| Formula | Space group | Case | Theory | Atomic volume [Å³/atom] | measured |
|---|---|---|---|---|---|
| MgV2O6 | I4/mmm | - | PBEsol | 27.6 | MgV2O6 (C2/m): volume = 11.28 Å³/atom (diffraction) |
| Na4Hf3Se14 | C2/c, #15 | - | r2SCAN+rVV10 | 26.6 | - |
| CrB-type nickel monoboride | - | biaxially strained by +3% in the (001) plane | PET-MAD-S 1.6 (machine-learned potential) | 8.2 | unstrained NiB (Cmcm): volume = 8.02 Å³/atom (diffraction) |
| LiEuH3 | Pm-3m, #221 | - | PBE | 10.3 | volume = 10.87 Å³/atom (diffraction) |
| rutile stannic oxide | - | - | AM05 | 12.6 | volume = 11.92 Å³/atom (diffraction) |
| CuAuI2 | C2/m, #12 | - | r2SCAN+rVV10 | 30.4 | - |
| LaGeSbO6 | P312, #149 | - | r2SCAN+rVV10 | 13.2 | - |
| Sr2ZnN2 | I4/mmm | - | PBEsol | 18.5 | volume = 19.24 Å³/atom (diffraction) |
| BC2N | Amm2 | - | r2SCAN+rVV10 | 8.8 | - |
| CoAuSe2Br4 | Cc, #9 | - | r2SCAN+rVV10 | 27.1 | - |
| silicon dioxide | F-43m, #216 | - | r²SCAN | 24.0 | SiO2 (P3221): volume = 12.58 Å³/atom (298 K, diffraction) |
| Ni3Sn | Fm-3m | - | PBE | 13.1 | volume = 13.37 Å³/atom (diffraction) |
| ordered CdS0.5Se0.5 | P-4m2, #115 | uniaxial strain ε = -1% along [001] | Stillinger-Weber (force field) | 26.1 | - |
| GaBNP | P3m1, #156 | biaxially strained by +1.2% in the (0001) plane | TPSS | 12.2 | - |
| In2AlAsTe3 | Pmm2, #25 | - | HSE06 | 32.6 | - |
| CsBeInF4 | Pnma, #62 | - | r2SCAN+rVV10 | 17.3 | - |